- HoPtGa intermetallic in Pnma: r2SCAN (remark: metallic, and in good metals electrons carry most of the heat) electronic thermal conductivity from the Wiedemann–Franz law at room temperature 22 W/(m·K), bulk modulus divided by modulus of rigidity 3.61, longitudinal wave velocity 3.74 km s⁻¹, shear wave velocity 1.68 km s⁻¹, average elastic wave velocity vm 1.89 km s⁻¹, Debye temperature θD 211 K, minimum phonon thermal conductivity 0.55 W/(m·K)
- hexagonal Ni3Sn, temperature: 300 K: r2SCAN (remark: metallic, and in good metals electrons carry most of the heat; the lattice part leaves out scattering by electrons, so may be too high) electronic thermal conductivity from the Wiedemann–Franz law at room temperature 64 W/(m·K), phononic part of the thermal conductivity for heat flow along the crystallographic a axis 5.9 W/(m·K), LTC along the b-axis 5.9 W/(m·K), c-axis lattice thermal conductivity 8.2 W/(m·K)
- Cu3Ti-type Cu3Sn, temperature: 300 K: r2SCAN (remark: metallic, and in good metals electrons carry most of the heat; the lattice part leaves out scattering by electrons, so may be too high) electronic thermal conductivity from the Wiedemann–Franz law at room temperature 120 W/(m·K), lattice component of thermal conductivity (κl) 1.9 W/(m·K), lattice thermal conductivity without isotope scattering 1.9 W/(m·K), polycrystalline lattice thermal conductivity (100 nm grain size) 1.6 W/(m·K), lattice thermal diffusivity 0.67 mm²/s, isochoric heat capacity per unit volume 2.85 MJ/(m³ K), heat-capacity-weighted anharmonic linewidth-to-frequency ratio in percent 4.7 [measured: thermal conductivity 70.4 W/(m K) (orthorhombic Cu3Ti type)]
- NaAuGe (sodium gold germanide) in Imm2: r2SCAN (remark: metallic, and in good metals electrons carry most of the heat) electronic thermal conductivity from the Wiedemann–Franz law at room temperature 39 W/(m·K), bulk modulus divided by modulus of rigidity 2.50, longitudinal wave velocity 3.41 km s⁻¹, shear wave velocity 1.74 km s⁻¹, average elastic wave velocity vm 1.95 km s⁻¹, Debye temperature θD 214 K, minimum phonon thermal conductivity 0.52 W/(m·K)
- tetragonal Mo5Si3: r2SCAN (remark: metallic, and in good metals electrons carry most of the heat) electronic thermal conductivity from the Wiedemann–Franz law at room temperature 17 W/(m·K), bulk modulus divided by modulus of rigidity 1.96, longitudinal wave velocity 7.24 km s⁻¹, shear wave velocity 3.99 km s⁻¹, average elastic wave velocity vm 4.45 km s⁻¹, Debye temperature θD 547 K, minimum phonon thermal conductivity 1.4 W/(m·K) [measured: Debye temperature 619 K (tetragonal W5Si3 type, calorimetric, heat capacity)]
- Sr2CuZn intermetallic in R3m: r²SCAN+rVV10 (remark: metallic, and in good metals electrons carry most of the heat) r²SCAN Wiedemann-Franz electronic thermal conductivity κel at room temperature 47 W/(m·K), bulk modulus divided by modulus of rigidity 2.33, longitudinal wave velocity 3.01 km s⁻¹, shear wave velocity 1.57 km s⁻¹, average elastic wave velocity vm 1.76 km s⁻¹, Debye temperature θD 165 K, minimum phonon thermal conductivity 0.34 W/(m·K)
- ErNi2Si2 (erbium nickel silicide) in I4/mmm: r2SCAN (remark: metallic, and in good metals electrons carry most of the heat) electronic thermal conductivity from the Wiedemann–Franz law at room temperature 44 W/(m·K), bulk modulus divided by modulus of rigidity 1.95, longitudinal wave velocity 5.71 km s⁻¹, shear wave velocity 3.15 km s⁻¹, average elastic wave velocity vm 3.51 km s⁻¹, Debye temperature θD 428 K, minimum phonon thermal conductivity 1.1 W/(m·K)
- HoCo2Si2 in I4/mmm: r2SCAN (remark: metallic, and in good metals electrons carry most of the heat) electronic thermal conductivity from the Wiedemann–Franz law at room temperature 58 W/(m·K), bulk modulus divided by modulus of rigidity 1.47, longitudinal wave velocity 6.26 km s⁻¹, shear wave velocity 3.74 km s⁻¹, average elastic wave velocity vm 4.14 km s⁻¹, Debye temperature θD 508 K, minimum phonon thermal conductivity 1.3 W/(m·K)